Computed values

| formula | symmetry | system | theory | remark | result | expt. |
|---|---|---|---|---|---|---|
| Cu₂LaGe₂ | I4/mmm | - | phonons alone in PBEsol, at 300 K | - | 300 K mean free path of conduction electrons 11.7 nm | - |
| MoTa₂Zr | Fm3̄m | - | PBEsol with the coupling to phonons | - | Sommerfeld coefficient 29.63 mJ/(mol K²) | - |
| Na₃H₃O₂ | Imm2 | - | PBEsol | - | density ρ 1.95 g/cc | - |
| GaAl4P3As2 | Imm2 | (100) surface, 5.9 Å film | HSE06@PBE | - | theoretical band gap 1.06 eV | - |
| Cd₃IBr₅ | P31m | - | HSE06 with spin-orbit coupling | - | HSE06 overall share of conduction-band-edge spins along a single axis 50 %; HSE06 lowest direct band gap minus fundamental band gap, both including spin–orbit coupling 0.18 eV; ΔE_valley (VBM, HSE06) 0.000 meV | - |
| c-silicon | - | under an applied pressure of 4.5 GPa | GW (G0W0@PBE) | - | theoretical direct band gap 3.202 eV | Si (Fd-3m) at ambient pressure: smallest direct gap = 3.4 eV (300 K) |
| VCs₃Se₄ | Pnma | - | r2SCAN+rVV10 | - | theoretical Kane energy at the minimum direct band gap 0.00 eV | - |
| Fe₅Mn₂O₁₂ | P1 | - | r2SCAN+U | - | theoretical smallest direct band-gap energy Eg,dir 0.24 eV | - |
| Ba₂NF | R3̄m | - | DD-r2SCANH with spin-orbit coupling | - | theoretical band gap 2.39 eV | - |
| Rh5Pd3P4 | P-43m | - | r2SCAN | - | bulk modulus B0 217 GPa | - |
| ordered AlSb₀.₇₅As₀.₂₅ | P4̄3m | - | PBEsol | - | ΔHf -0.17 eV/atom | - |
| B3 aluminum phosphide | - | - | PBEsol+D3 | - | average electron effective mass 0.31 m_e | - |
| Zn₃Mg₂Si₄As₉ | C2 | - | a learned potential, quasi-harmonic to first order, on a structure that the potential relaxed and DFT didn't | - | αL (directional avg., 300 K, ML potential) 5.4 ppm/°C; MLIP-predicted mean CLTE, 300 K to 1000 K 6.1 ppm/°C; Grüneisen parameter γ at 300 K (MLIP) 0.67; constant-volume temperature derivative of pressure at 300 K from a machine-learned force field 1.12 MPa/K | - |
| Tl₂SeO₃ (thallium selenite) | P3̄m1 | - | r2SCAN+rVV10 | - | ΔHf -0.89 eV/atom | - |
| Hg2CdZnSe4 | I-42m | - | r2SCAN+rVV10 | - | cell volume per atom 27.0 Å³/atom | - |
| ordered InSe₀.₅S₀.₅ | Pmn2₁ | - | PBE | - | ε(0) 16.2 | - |
| ordered Mg₀.₅Zn₀.₅Co₂ | F4̄3m | - | r2SCAN | - | theoretical band gap 0.00 eV | - |
| In₂AlN₂P | I4̄m2 | - | PBEsol | - | cell volume per atom 16.2 Å³/atom | - |
| rutile germania | P4₂/mnm | (001) biaxial strain, ε = -3.6% | PBE+D3(BJ) | - | cell volume per atom 9.1 Å³/atom | unstrained GeO2 (P42/mnm): volume = 9.23 Å³/atom (diffraction) |
| Ga₃₀In₆N₃₆:Ca | - | - | HSE06 with charge correction, and PBE+U band edges corrected to HSE06 | - | trap energy measured from the top of the valence band 0.6295 eV; Eem 1.45 eV | - |
| SbF₃ (antimony trifluoride) | Imm2 | - | r2SCAN+D3 | - | ΔHf -2.48 eV/atom | SbF3 (Ama2): formation enthalpy = -909 kJ/mol (298 K) |
| rock-salt cesium chloride | Fm3̄m | - | PBEsol | - | G_Hill 6.78 GPa; E_Hill 17.68 GPa; C11 34.84 GPa; C12 5.11 GPa; C44 3.76 GPa; largest normal-mode wavenumber at the simulation cell's Brillouin-zone center 109.0 cm⁻¹ | CsCl (Pm-3m): Young's modulus = 25 GPa; CsCl (cubic, Pm-3m): shear modulus = 10 GPa (polycrystal, 293 K) |
| Be-doped (10^19.05 cm⁻³) GaAs alloyed with 40% GaP and grown at 850 °C with an anion share of 0.7 | - | - | VASP (PBEsol) | in holes, at the solubility limit | log10 doping limit (cm⁻³) 20.57 | - |
| O3-NaCoO2 | R-3m | - | PBEsol | - | cell volume per atom 9.3 Å³/atom | - |